First-principles data

We ran vdW-DF-cx on Er1 Ge2 Mn2 in I4/mmm (remark: 4f moments left out) and found that its highest magnetic moment on any atom is 2.05 Bohr magnetons, its net magnetization is 0.00 T, its Fermi-level spin polarization magnitude is 0.00 % and its ferromagnetic stabilization energy relative to the lowest competing magnetic order is -17 meV per magnetic atom. As measured, it has an ordered moment of 6.81 μB (polycrystal, for Er, 1.8 K, neutron powder diffraction).
When RuCo3Ni3 in R3m is calculated with BEEF-vdW (remark: doubtful: it includes the strain energy of another functional's geometry), the formation enthalpy is 0.10 eV/atom.